DFT results

BaAgSn₃ (I4mm) / DFT (r2SCAN) (remark: metallic, and in good metals electrons carry most of the heat) / B/G 2.53 / longitudinal speed of sound 3.31 km s⁻¹ / S-wave velocity VS 1.68 km s⁻¹ / mean sound velocity vm 1.88 km s⁻¹ / Debye temperature θD 183 K / minimum lattice thermal conductivity 0.39 W/(m·K)
TiV2O6 (C2/m) / hybrid DFT (HSE06) / ion-clamped dielectric constant 4.96 / refractive index 2.23 / Δn 0.126 / electronic zero-frequency reflectivity R(0) 0.145 / electronic contribution to the polarizability 15.3 Å³ per formula unit
Sc₂Ga₂Al (Fdd2) / DFT (r2SCAN) / single-crystal elastic constant C11 169 GPa / single-crystal elastic constant C12 54.4 GPa / single-crystal elastic constant C13 40.7 GPa / single-crystal elastic constant C22 142 GPa / single-crystal elastic constant C23 58.6 GPa / single-crystal elastic constant C33 169 GPa
MnCu4In (F-43m), +3% uniaxial strain along [110] / DFT (r2SCAN) / lowest ω_opt(Γ) (< 0 if imaginary) 81.68 1/cm
Rb₂BaMnI₆ (R-3) / r²SCAN+U+rVV10 / magnitude of the spin contribution to the manganese magnetic moment in the presence of SOC 4.63 μ_B
delafossite CuInO₂ (R-3m) / DFT (r2SCAN) / static εr 8
cubic pyrochlore Sc₂Ge₂O₇ / DFT (r2SCAN) / theoretical minimum direct energy gap 4.34 eV
zinc-blende BAs, substitutional Be on the B site / hybrid DFT (HSE06) / total magnetic moment in charge state -1 0 μ_B
CrN(100)/KMgH₃(110) / r²SCAN+rVV10 / ideal work of separation 0.95 J m-2 / minimum distance across the interface d_min 1.70 Å / interfacial dipole 0.55 eV
KMnCl4 (C2/c) / r²SCAN+U+rVV10 / theoretical E_gap 1.3 eV
Ag6IrF12 (R-3) / DFT (r2SCAN) / magnitude of the spin contribution to the silver magnetic moment in the presence of SOC 0.20 μ_B
ZrNi₄In (F-43m) / DFT (r2SCAN) (remark: metallic, and in good metals electrons carry most of the heat) / electronic heat conductivity λe at 300 K by the Wiedemann–Franz–Lorenz law 16 W/(m·K) / B/G 2.43 / longitudinal speed of sound 5.55 km s⁻¹ / S-wave velocity VS 2.86 km s⁻¹ / mean sound velocity vm 3.20 km s⁻¹ / Debye temperature θD 401 K / minimum lattice thermal conductivity 1.1 W/(m·K)
PdPt (R-3m) / PBEsol+SOC / mean density of states in a window of roughly ±0.2 eV centred on EF 1.794 states/eV per atom
monoclinic Sr₂ZnWO₆, substitutional Al on the Zn site, growth conditions giving the lowest defect formation energy / r²SCAN with HSE06 band edges (remark: further charges may be stable; The perfect crystal gains by a distortion that a defect or a carrier set off in another calculation, so it is probably unstable at 0 K, and these numbers are for the undistorted form) / formation energy at the VBM for charge state +1 -3.23 eV
LaPt₃Au₂ (P6/mmm) / DFT (r2SCAN) / average Bader charge of La 1.84 e / average Bader charge of Pt -0.40 e / average Bader charge of Au -0.32 e
C40 TiSi₂ (P6₂22) / DFT (r2SCAN) / relative volume increase due to zero-point motion 0.66 % of volume / V(300 K) 14.14 Å³ per atom / crystal density (300 K) 4.07 g/cc / B_static 150 GPa / bulk modulus K at T = 0 K 146 GPa / bulk modulus K at T = 300 K 144 GPa; vs experiment: TiSi2 (Fddd): volume = 14.14 Å³/atom (diffraction), bulk modulus = 148.9 GPa (single crystal, Hill average of Nakamura's measured elastic constants); TiSi2 (orthorhombic, Fddd): density = 3.9 g/cm³
Y₂CF₂ (P-3m1) / DFT (r2SCAN) / energy separation ΔE to the next valence band 0.00 eV
Zr2MoGa2 (P4/mbm) / DFT (r2SCAN) / average Bader charge of Zr 1.41 e / average Bader charge of Mo -0.42 e / average Bader charge of Ga -1.20 e
Ca₂Pt₃Al₄Si (P-4m2) / DFT (r2SCAN) / spectral width of the hyperbolic regime 0.00 eV / mean imaginary part of the interband dielectric function from 800 to 2500 nm 37
NaZr₂TiSe₆ (P-31m), u: 9.0, double counting: fixed, bands: pbesol, kelvin: 600 / PBEsol+DMFT at 600 K with U = 9 eV and a fixed double counting, paramagnetic / DMFT bandgap Eg in the PM phase 0.0 eV / largest dynamically screened local magnetic moment along a single axis in the paramagnetic phase (DMFT) 0.84 μ_B / largest equal-time local moment along one axis in DMFT 1.56 μ_B
LaZn₃Si (I4mm), constrained to the LaZn₃Al lattice / DFT (PBEsol) / ρ0λ along c 17.38 10⁻¹⁶ Ω m²
CsKZn₂Sb₂ (P-3m1) / hybrid DFT (HSE06) / theoretical minimum direct energy gap 1.31 eV / theoretical Eg (with SOC) 1.07 eV / theoretical direct gap Eg,dir with spin-orbit coupling included 1.09 eV
stibnite-type Bi₂S₃, substitutional Cl on the S site, 4c position, (x, y, z) = (0.21, 0.25, 0.31), growth chemical potentials minimizing the defect's E_form / r²SCAN+rVV10 with HSE06 band edges (remark: further charges may be stable) / formation energy at the VBM for charge state +1 -1.37 eV
Pd4Pt5Cu2 (C2/m) / DFT (r2SCAN) / electron occupation of the 4d subshell per palladium atom 9.3 / centre of gravity of the occupied Pd 4d states with respect to the Fermi energy -2.74 eV / electron occupation of the 5d subshell per platinum atom 9.0 / centre of gravity of the occupied Pt 5d states with respect to the Fermi energy -3.22 eV / electron occupation of the 3d subshell per copper atom 9.8 / centre of gravity of the occupied Cu 3d states with respect to the Fermi energy -2.11 eV
UHfN₂ (R-3m) / DFT (r2SCAN) / imaginary part of the dielectric constant due to interband transitions at 3 eV 7.6 / imaginary part of the dielectric constant due to interband transitions at 5 eV 5.7
Na₅HF₄ (R-3m) / r²SCAN+SOC / band gap Eg including spin-orbit coupling (r2SCAN) 4.12 eV
LaP2 (Cc) / r²SCAN+SOC (remark: The undoped crystal's own electrons and holes change the coefficient by 10 μV/K or more up to 10¹⁸ per cm³ at 600 K and up to 10¹⁹ at 900 K, and the second set's often at heavier doping and lower temperature too. Those values, of which some even have their sign reversed, hang on the gap, and on giving electrons and holes the same relaxation time. r2SCAN usually makes a gap too narrow. HSE06 gives these bands a gap of 1.02 eV) / σ/τ (undoped, 600 K) 0.0031 ×10¹⁸ per Ω m s / σ/τ (undoped, 900 K) 0.063 ×10¹⁸ per Ω m s
Ir₆Sn₅B₂ (P-62m) / HSE06+SOC / undoped thermopower S at 300 K with relaxation time inversely proportional to the DOS 3 μV K⁻¹ / undoped thermopower S at 600 K with relaxation time inversely proportional to the DOS 0 μV K⁻¹ / undoped thermopower S at 900 K with relaxation time inversely proportional to the DOS 1 μV K⁻¹
NaAlSi₂N₄ (I-4) / DFT (r2SCAN) / B0 201 GPa
Mg₂Zn₃Ga (Cm) / DFT (r2SCAN) / electron occupation of the 3d subshell per zinc atom 10 / centre of gravity of the occupied Zn 3d states with respect to the Fermi energy -7.78 eV / electron occupation of the 4s subshell per gallium atom 1.7 / centre of gravity of the occupied Ga 4s states with respect to the Fermi energy -6.77 eV / electron occupation of the 4p subshell per gallium atom 3.7 / centre of gravity of the occupied Ga 4p states with respect to the Fermi energy -3.18 eV
Na₂CuAs (Cmcm), +2% uniaxial deformation along [001] / DFT (LDA) / lowest ω_opt(Γ) (< 0 if imaginary) 95.25 1/cm
CrB-type HfAl, spin-orbit: if heavy / the Boltzmann equation for a metal (r²SCAN, scaled by Ziman's formula, with PBEsol's spin-orbit correction) / Ziman resistivity ρe-ph at T = 77 K (r²SCAN plus SOC correction, if any) 4.59 μΩ cm